Calculated properties

tetragonal Y2TiNi3Ge4 (P-4m2, no. 115) | r²SCAN | unscreened plasma energy of free electrons 3.17 eV | least unscreened plasma energy over polarisations 1.08 eV | lowest plasmon 16.47 eV | plasmonic quality −ε1/ε2 at 633 nm 0.04 | sunlight absorbed by an opaque piece 47 % | daylight through a 10 nm film 31 %
Pd5GaSi (P4/mmm) | r²SCAN | unscreened plasma energy of free electrons 5.21 eV | least unscreened plasma energy over polarisations 5.03 eV | plasmonic quality −ε1/ε2 at 633 nm 0.10 | sunlight absorbed by an opaque piece 38 % | daylight through a 10 nm film 18 % | width of hyperbolic range 0.00 eV
hexagonal YbRhSn (P-62m, no. 189) | r²SCAN | unscreened plasma energy of free electrons 2.48 eV | least unscreened plasma energy over polarisations 2.31 eV | lowest plasmon 14.40 eV | plasmonic quality −ε1/ε2 at 633 nm 0.21 | sunlight absorbed by an opaque piece 40 % | daylight through a 10 nm film 29 %
tetragonal Mg4InSn4 (I4/m, no. 87) | r²SCAN | unscreened plasma energy of free electrons 6.67 eV | least unscreened plasma energy over polarisations 6.16 eV | lowest plasmon 12.58 eV | plasmonic quality −ε1/ε2 at 633 nm 1.5 | sunlight absorbed by an opaque piece 16 % | daylight through a 10 nm film 15 %
Ru3Rh (P-6m2) | r²SCAN | unscreened plasma energy of free electrons 7.58 eV | least unscreened plasma energy over polarisations 6.35 eV | lowest plasmon 10.37 eV | plasmonic quality −ε1/ε2 at 633 nm 0.02 | sunlight absorbed by an opaque piece 26 % | daylight through a 10 nm film 6 %
tetragonal Au2RhIn (P4/mmm, no. 123) | r²SCAN | unscreened plasma energy of free electrons 4.91 eV | least unscreened plasma energy over polarisations 2.72 eV | plasmonic quality −ε1/ε2 at 633 nm 0.01 | sunlight absorbed by an opaque piece 44 % | daylight through a 10 nm film 31 % | width of hyperbolic range 0.07 eV
tetragonal SrMg2Ga (P4/nmm, no. 129) | r²SCAN | unscreened plasma energy of free electrons 3.91 eV | least unscreened plasma energy over polarisations 2.00 eV | lowest plasmon 10.83 eV | plasmonic quality −ε1/ε2 at 633 nm 0.61 | sunlight absorbed by an opaque piece 32 % | daylight through a 10 nm film 24 %
monoclinic CaYIn2Te4 (P2/m, no. 10) | r²SCAN+rVV10 | unscreened plasma energy of free electrons 1.74 eV | least unscreened plasma energy over polarisations 1.36 eV | lowest plasmon 14.19 eV | sunlight absorbed by an opaque piece 67 % | daylight through a 10 nm film 44 % | width of hyperbolic range 0.00 eV
hexagonal ordered V2In0.5Ga0.5C (P-6m2, no. 187) | r²SCAN | unscreened plasma energy of free electrons 3.62 eV | least unscreened plasma energy over polarisations 2.49 eV | lowest plasmon 13.22 eV | sunlight absorbed by an opaque piece 47 % | daylight through a 10 nm film 19 % | width of hyperbolic range 0.00 eV
trigonal Hf2Zr3N4 (P-3m1, no. 164) | r²SCAN | unscreened plasma energy of free electrons 3.98 eV | least unscreened plasma energy over polarisations 3.71 eV | lowest plasmon 16.28 eV | plasmonic quality −ε1/ε2 at 633 nm 0.82 | sunlight absorbed by an opaque piece 36 % | daylight through a 10 nm film 44 %
ScTi4Pt5 (P4/mmm) | r²SCAN | unscreened plasma energy of free electrons 5.12 eV | least unscreened plasma energy over polarisations 4.99 eV | lowest plasmon 12.34 eV | plasmonic quality −ε1/ε2 at 633 nm 0.31 | sunlight absorbed by an opaque piece 39 % | daylight through a 10 nm film 25 %
rhombohedral InTiSe2 (R-3m, no. 166) | r²SCAN | unscreened plasma energy of free electrons 4.18 eV | least unscreened plasma energy over polarisations 2.15 eV | lowest plasmon 7.07 eV | plasmonic quality −ε1/ε2 at 633 nm 0.23 | sunlight absorbed by an opaque piece 46 %
orthorhombic BaPt3As (Cmcm, no. 63) | r²SCAN | unscreened plasma energy of free electrons 3.41 eV | least unscreened plasma energy over polarisations 2.35 eV | lowest plasmon 23.91 eV | sunlight absorbed by an opaque piece 47 % | daylight through a 10 nm film 27 % | width of hyperbolic range 0.00 eV
body-centered cubic sodium | r²SCAN | unscreened plasma energy of free electrons 6.12 eV | lowest plasmon 5.98 eV | plasmonic quality −ε1/ε2 at 633 nm 17 | sunlight absorbed by an opaque piece 4 % | daylight through a 10 nm film 82 % | mean interband ε2 from 800 to 2500 nm 0.00; vs experiment: plasma energy = 5.7 eV (by fitting optical data)
YRh2Ga (P4/mmm) | r²SCAN | unscreened plasma energy of free electrons 3.22 eV | least unscreened plasma energy over polarisations 2.88 eV | lowest plasmon 15.48 eV | interband onset 0.43 eV | sunlight absorbed by an opaque piece 44 % | daylight through a 10 nm film 19 %
monoclinic LaY5S6 (C2/m, no. 12) | r²SCAN | unscreened plasma energy of free electrons 5.94 eV | least unscreened plasma energy over polarisations 5.83 eV | lowest plasmon 3.01 eV | width of clear window above plasmon 0.00 eV | plasmonic quality −ε1/ε2 at 633 nm 3.2 | sunlight absorbed by an opaque piece 24 %
tetragonal ZrNbGe (I4/mmm, no. 139) | r²SCAN | unscreened plasma energy of free electrons 4.45 eV | least unscreened plasma energy over polarisations 3.53 eV | lowest plasmon 18.38 eV | sunlight absorbed by an opaque piece 42 % | daylight through a 10 nm film 21 % | width of hyperbolic range 0.00 eV
Sr2Au7Ge (P-4m2) | r²SCAN | unscreened plasma energy of free electrons 4.22 eV | least unscreened plasma energy over polarisations 3.24 eV | plasmonic quality −ε1/ε2 at 633 nm 0.70 | sunlight absorbed by an opaque piece 36 % | daylight through a 10 nm film 39 % | width of hyperbolic range 0.00 eV
LaSc2Zn9 (R-3m) | r²SCAN | unscreened plasma energy of free electrons 4.05 eV | least unscreened plasma energy over polarisations 3.93 eV | lowest plasmon 13.14 eV | plasmonic quality −ε1/ε2 at 633 nm 0.27 | sunlight absorbed by an opaque piece 38 % | daylight through a 10 nm film 28 %
hexagonal CaPt2Zn3 (P6/mmm, no. 191) | r²SCAN | unscreened plasma energy of free electrons 4.74 eV | least unscreened plasma energy over polarisations 3.58 eV | lowest plasmon 7.54 eV | plasmonic quality −ε1/ε2 at 633 nm 1.1 | sunlight absorbed by an opaque piece 30 % | daylight through a 10 nm film 42 %
ScPt5 (P-62m) | r²SCAN | unscreened plasma energy of free electrons 4.78 eV | least unscreened plasma energy over polarisations 4.70 eV | lowest plasmon 23.85 eV | plasmonic quality −ε1/ε2 at 633 nm 0.54 | sunlight absorbed by an opaque piece 35 % | daylight through a 10 nm film 25 %
tetragonal HfSnBi (P4/nmm, no. 129) | r²SCAN+rVV10 | unscreened plasma energy of free electrons 4.49 eV | least unscreened plasma energy over polarisations 2.87 eV | lowest plasmon 14.59 eV | sunlight absorbed by an opaque piece 48 % | daylight through a 10 nm film 22 % | width of hyperbolic range 0.00 eV
orthorhombic Sc4PdGa3 (Pmm2, no. 25) | r²SCAN | unscreened plasma energy of free electrons 3.02 eV | least unscreened plasma energy over polarisations 1.76 eV | lowest plasmon 13.73 eV | plasmonic quality −ε1/ε2 at 633 nm 0.28 | sunlight absorbed by an opaque piece 43 % | daylight through a 10 nm film 34 %
orthorhombic YRhAl (Pnma, no. 62) | r²SCAN | unscreened plasma energy of free electrons 3.66 eV | least unscreened plasma energy over polarisations 2.05 eV | lowest plasmon 14.66 eV | sunlight absorbed by an opaque piece 40 % | daylight through a 10 nm film 24 % | width of hyperbolic range 0.00 eV